Calculated properties

## MoSe1.5Te0.5 (P63/mmc), random alloy
r2SCAN+rVV10 results
heat of formation: -0.6 eV atom⁻¹

## WMoO<sub>6</sub> (Amm2)
r2SCAN results
heat of formation: -2.2 eV atom⁻¹

## CoGaB<sub>2</sub>O<sub>6</sub> (R-3), spins ferromagnetic
PBEsol results
heat of formation: -1.9 eV atom⁻¹

## AlB2-type MgB2 (P6/mmm)
PBEsol results
heat of formation: -0.1 eV atom⁻¹
measured: formation enthalpy -55.66 kJ/mol (calorimetry)

## CsKSeF<sub>6</sub> (P312)
PET-MAD-S 1.6+D3(BJ) (machine-learned potential) results
heat of formation: -2.4 eV atom⁻¹

## Sc3Mg2In3 (Immm)
r2SCAN results
heat of formation: -0.3 eV atom⁻¹

## Zn<sub>2</sub>InAsN<sub>4</sub> (Pmn2<sub>1</sub>)
PET-MAD-S 1.6 (machine-learned potential) results
heat of formation: -0.2 eV atom⁻¹

## Zr2CrAg (P4mm)
r2SCAN results
heat of formation: 0.1 eV atom⁻¹

## KLi2AsSe4 (I-42m)
r2SCAN+rVV10 results
heat of formation: -0.9 eV atom⁻¹

## SmTlSe<sub>2</sub> (R-3m)
PBEsol results
heat of formation: -1.2 eV atom⁻¹

## Mn<sub>2</sub>Co<sub>3</sub>Tl (Cmmm)
r2SCAN results
heat of formation: 0.2 eV atom⁻¹

## RbLi3Pa4O12 (Im-3)
r2SCAN results
heat of formation: -3.3 eV atom⁻¹

## In4Al3NSb6 (R3m)
r2SCAN results
heat of formation: -0.1 eV atom⁻¹

## HgAs<sub>2</sub>S<sub>4</sub> (C2)
r2SCAN results
heat of formation: -0.2 eV atom⁻¹

## C<sub>8</sub>H<sub>4</sub>N<sub>2</sub>O<sub>2</sub> (P2<sub>1</sub>/c)
r2SCAN+rVV10 results
heat of formation: -0.1 eV atom⁻¹

## ScHfCuGa (F-43m)
r2SCAN results
heat of formation: -0.4 eV atom⁻¹

## Au<sub>2</sub>Ag<sub>2</sub>Al (I4/mmm)
HSE06 results
heat of formation: -0.2 eV atom⁻¹

## P4S3 (Pnma)
r2SCAN+rVV10 results
heat of formation: -0.2 eV atom⁻¹
measured: P4S3 (orthorhombic, Pnma): formation enthalpy -154.4 kJ/mol (298 K)

## Nb2RuB2 (P4/mnc)
revTPSS results
heat of formation: -0.7 eV atom⁻¹

## KInSe<sub>2</sub> (I-42d)
r2SCAN results
heat of formation: -1.1 eV atom⁻¹

## CdAlAsSe (R3m)
r2SCAN results
heat of formation: -0.7 eV atom⁻¹

## CuAl2-type Zr<sub>2</sub>Ni
r2SCAN results
heat of formation: -0.3 eV atom⁻¹
measured: formation enthalpy -112 kJ/mol, or -0.386 eV/atom (powder, calorimetry)

## Y<sub>2</sub>Ir<sub>2</sub>Si (C2/c)
r2SCAN results
heat of formation: -1.0 eV atom⁻¹

## beta-manganese(II) sulfide (F-43m)
BEEF-vdW results
heat of formation: -0.8 eV atom⁻¹
measured: formation enthalpy -47.6 kcal/mol (β, sphalerite, 298 K)